Th4Pt2Cd3 in Cmmm by DFT-PBEsol → cell volume per atom 25.7 Å³ per atom
Ti$_{3}$RuOs$_{2}$ in P$\bar{3}$m1, no. 164 by PET-OMAD-S (machine-learned potential) → cell volume per atom 14.3 Å³ per atom
IrRhAl$_{2}$ in P4/mmm, no. 123 by RPBE → cell volume per atom 13.8 Å³ per atom
Sc$_{2}$Co$_{4}$BeSi in R$\bar{3}$m, no. 166 by DFT-PBE → cell volume per atom 12.2 Å³ per atom
LaRu2P2 in I4/mmm by MACE-MPA-0 (machine-learned potential) → cell volume per atom 17.6 Å³ per atom
YCd in Pm-3m by DFT-PBEsol → cell volume per atom 25.1 Å³ per atom [expt.: volume 25.72 Å³/atom (diffraction)]
TiSiC2 in P3m1, +0.75% uniaxial strain along [11-20] by DFT (LDA) → cell volume per atom 11.4 Å³ per atom
L12 Ni$_{3}$Ge, under an applied pressure of 12 GPa by DFT-PBEsol → cell volume per atom 10.4 Å³ per atom
α-Sn in Fd-3m, +0.8% biaxial strain in the (110) plane by PET-OMat-S (machine-learned potential) → cell volume per atom 37.2 Å³ per atom [expt.: unstrained Sn (Fd-3m): volume 34.19 Å³/atom (diffraction)]
BiCuP$_{2}$Se$_{6}$ in R$\bar{3}$, no. 148 by r2SCAN+rVV10 → cell volume per atom 25.2 Å³ per atom [expt.: BiCuP2Se6 (P-31c): volume 24.57 Å³/atom (293 K, diffraction)]
C14 Laves phase ScRe$_{2}$ by r2SCAN+rVV10 → cell volume per atom 17.0 Å³ per atom [expt.: volume 17.23 Å³/atom (diffraction)]
SnO$_{2}$ in P$\bar{3}$m1, no. 164 by DFT (LDA) → cell volume per atom 12.9 Å³ per atom [expt.: SnO2 (P42/mnm): volume 11.97 Å³/atom (diffraction)]
BaCdTi2O6 in Pmc21 by DFT-r2SCAN → cell volume per atom 12.3 Å³ per atom
HfTaC2 in P4/nmm, 2 + 2 superlattice by DFT-PBEsol → cell volume per atom 11.5 Å³ per atom
RuO(PO4) in P4/n by DFT-r2SCAN → cell volume per atom 10.6 Å³ per atom
Ba$_{2}$NiRhO$_{6}$ in Fm$\bar{3}$m, no. 225 by r2SCAN+U → cell volume per atom 12.9 Å³ per atom
LiGaI$_{3}$ in P2$_{1}$/m, no. 11 by DFT-PBE → cell volume per atom 36.6 Å³ per atom [expt.: volume 34.32 Å³/atom (diffraction)]
ThNi$_{2}$Si in Pmma, no. 51 by DFT-r2SCAN → cell volume per atom 16.7 Å³ per atom
LaReN2 in P4/mmm by r2SCAN+rVV10 → cell volume per atom 14.0 Å³ per atom
SrCaInN in Cmcm, no. 63 by DFT-r2SCAN → cell volume per atom 24.4 Å³ per atom
K4LiNb3O10 in Cm by DFT-r2SCAN → cell volume per atom 16.7 Å³ per atom
Tl4SnSe3 in I4/mcm by r2SCAN+rVV10 → cell volume per atom 27.8 Å³ per atom
ThTi$_{2}$O$_{6}$ in P$\bar{3}$1m, no. 162 by DFT-HSE06 → cell volume per atom 12.4 Å³ per atom [expt.: ThTi2O6 (C2/m): volume 12.86 Å³/atom (diffraction)]
ZnB28N28 in P321 by r2SCAN+D4 → cell volume per atom 10.9 Å³ per atom
BaSrHf2O6 in Imm2 by DFT-HSE06 → cell volume per atom 14.1 Å³ per atom
Tl₂PtCl₆ in Fm3̄m by DFT-r2SCAN → cell volume per atom 26.5 Å³ per atom [expt.: volume 25.79 Å³/atom (diffraction)]
NiS$_{2}$ in P$\bar{3}$m1, no. 164 by DFT-r2SCAN → cell volume per atom 18.1 Å³ per atom [expt.: NiS2 (Pa-3): volume 15.24 Å³/atom (135 K, diffraction)]
tetragonal PbTiO3 in P4mm, -2% biaxial strain in the (001) plane by LAK → cell volume per atom 13.9 Å³ per atom [expt.: unstrained PbTiO3 (P4mm): volume 12.66 Å³/atom (90 K, diffraction)]
As8S14 in P-1 by r2SCAN+D4 → cell volume per atom 27.0 Å³ per atom
wurtzite ZnTe in P6$_{3}$mc, no. 186 by DFT-PBE → cell volume per atom 29.3 Å³ per atom [expt.: volume 27.59 Å³/atom (diffraction)]
PdReCl$_{6}$ in R$\bar{3}$, no. 148 by r2SCAN+rVV10 → cell volume per atom 22.7 Å³ per atom
Ga2O3 in Cc by DFT-PBEsol → cell volume per atom 10.4 Å³ per atom [expt.: Ga2O3 (C2/m): volume 10.44 Å³/atom (273 K, diffraction)]